monoclinic Ag2Cu2TeO6 (C2/m), (110) surface plane, outermost layer Cu, subsurface 2 O, from the bulk band edges
functional: HSE06
surface IP: 6.35 eV

monoclinic RbBeGaBr4 (P21/m)
functional: r²SCAN+rVV10
magnitude of e²qQ/h at the Be site: 0.092 MHz
Be NQR frequency ν_NQR (highest line): 0.051 MHz
electric field gradient (EFG) V_zz at gallium nuclei: 2.62 ×10²¹ V/m²
asymmetry parameter of the electric field gradient at Ga: 0.20
magnitude of e²qQ/h at the Ga site: 10.8 MHz
Ga NQR frequency ν_NQR (highest line): 5.44 MHz

cubic ZrMnNi4 (F-43m), (111) surface plane
functional: RPBE
remark: on the Mn side of (111), next to Mn, Ni and Zr
DFT-RPBE N2 dissociation barrier starting from the gas-phase molecule: 0.84 eV
ΔE‡(N2* dissociation, RPBE): 1.26 eV
RPBE transition-state energy for N2 dissociation: 0.84 eV
RPBE dissociative adsorption energy of N2 (adjacent fragments): -1.08 eV

hexagonal ZnWN2 (P63/mmc)
functional: r2SCAN
Zn phonon band center: 156 cm⁻¹
W phonon band center: 214 cm⁻¹
N phonon band center: 553 cm⁻¹

tetragonal ordered In0.75Ga0.25Te (I-42m)
functional: r²SCAN+rVV10
E_f: -0.36 eV per atom

orthorhombic Ca2CuO3 (Immm)
functional: r²SCAN+U
largest atomic magnetic moment: 0.55 Bohr magnetons
net magnetization: 0.00 T
energy of the lowest non-ferromagnetic order relative to the ferromagnetic state: -177 meV per magnetic atom
measured: ordered moment 0.09 μB (quasi one-dimensional corner-sharing Cu-O chain structure, single crystal, for Cu, zero-field muon spin relaxation)

ScO2 (C2/m)
functional: r2SCAN
u_rms(Sc) along a at 298 K: 0.059 Å
r.m.s. amplitude of vibration of scandium parallel to the b axis at 298 K: 0.059 Å
rms thermal displacement of Sc atoms parallel to c at 298 K: 0.059 Å
u_rms(O) along a at 298 K: 0.063 Å
r.m.s. amplitude of vibration of oxygen parallel to the b axis at 298 K: 0.072 Å
rms thermal displacement of O atoms parallel to c at 298 K: 0.069 Å

monoclinic LuH2S2Cl (P21/m)
functional: LDA
remark: doubtful: it includes the strain energy of another functional's geometry
E_f: -1.27 eV per atom

triclinic BaSrLaWO6 (P-1)
functional: r²SCAN+U
valence-band hole effective mass at an angle of 6° to c: 3.4 mₑ
hole mass m_h at 4 degrees from [1−10]: 6.5 mₑ
hole mass m_h at 7 degrees from [110]: 10 mₑ

tetragonal Hf2NbRh (P4/mmm)
functional: r2SCAN
electric field gradient (EFG) V_zz at hafnium nuclei: 2.57 ×10²¹ V/m²
asymmetry parameter of the electric field gradient at Hf: 0.00
magnitude of e²qQ/h at the Hf site: 210 MHz
Hf NQR frequency ν_NQR (highest line): 44.9 MHz
electric field gradient (EFG) V_zz at niobium nuclei: 8.55 ×10²¹ V/m²
asymmetry parameter of the electric field gradient at Nb: 0.00

orthorhombic BiSbOS2 (Cmme), Se-for-S substitution (4-fold site), 1 in 12
functional: r²SCAN+D3(BJ)
unit-cell parameter a: 5.512 Å
lattice constant b: 5.538 Å
cell parameter along the c axis: 13.67 Å
mean dopant–neighbour distance over the 4 closest atoms: 2.813 Å
change in cell volume per atom: 0.936 %

tetragonal LaHfIr2Al (I-4m2)
functional: r2SCAN
total DOS at the Fermi energy calculated with SOC: 0.64 per eV per atom
spin-orbit-corrected cohesive energy E_coh: 6.19 eV per atom

tetragonal CaZn2AlSi (I-4m2), neutral Zn antisite on the Si site, 25-atom cell, from the pure elements
functional: r2SCAN
E_form: -0.15 eV

tetragonal Cu2HgSnSe4 (P-42m)
functional: r²SCAN+rVV10
mean atomic volume: 24.3 Å^3/atom
measured: Cu2HgSnSe4 (I-42m): volume 24.25 Å³/atom (diffraction)

HfTa (Pm-3m), -2.25% biaxial strain in the (001) plane, other dimensions held
functional: PET-OMAD-S (machine-learned potential)
lowest optical phonon frequency at Γ (imaginary shown as negative): 153.5 cm⁻¹

C in place of Ge or Si at the interface of SiO2 on Si0.5Ge0.5(001), 1.62×10¹⁴ per cm²
functional: r2SCAN
remark: energies inside the oxide are probably several eV too high; an idealized interface; this method failed its lab check
relative energy E_rel at the silicon site in the 1st atomic plane of Si0.5Ge0.5 (main interface site taken as zero): 3.51 eV
energy at the O site in bulk SiO2 relative to the main interface site: 3.11 eV
energy at the Si site in bulk SiO2 relative to the main interface site: 5.51 eV

LaPtZn (Pnma)
functional: r2SCAN
real dielectric function ε_1(633 nm): -2.6
ε_2 at 633 nm: 13

Hg0.125Mg0.875Te–CdS0.25Te0.75 heterointerface, pseudomorphic on CdTe(110)
functional: HSE06 + SOC
conduction band step from Hg0.125Mg0.875Te to CdS0.25Te0.75: -1.076 eV
valence band step from CdS0.25Te0.75 to Hg0.125Mg0.875Te: -0.390 eV
calculated energy gap of Hg0.125Mg0.875Te: 2.427 eV
calculated energy gap of CdS0.25Te0.75: 0.961 eV

monoclinic Na2BaSi2O6 (P21)
functional: r2SCAN
highest linear electro-optical (Pockels) coefficient: 0.61 pm/V
(n³r)_max: 2.62 pm/V
maximum n³r/ε with ε along the applied field: 0.29 pm/V

rhombohedral Ti3B4N (R-3m)
functional: r2SCAN
mean atomic volume: 8.8 Å^3/atom

rhombohedral Li4ZnP2 (R-3m)
functional: MACE-MPA-0 (machine-learned potential)
bulk modulus B: 36 GPa

tetragonal CaMnAgP (P4/nmm)
functional: r2SCAN
calcium 3d density of states at the Fermi energy per eV per calcium atom: 0.39
manganese 3d density of states at the Fermi energy per eV per manganese atom: 1.07
silver 4d density of states at the Fermi energy per eV per silver atom: 0.032
phosphorus 3p density of states at the Fermi energy per eV per phosphorus atom: 0.086

Ga(010) on Li2SiO3(100) (lithium metasilicate structure)
functional: r²SCAN+rVV10 with HSE06 band edges
electron Schottky barrier: 4.15 eV

ScAu2Al (Fm-3m)
functional: r2SCAN
mean atomic volume: 17.6 Å^3/atom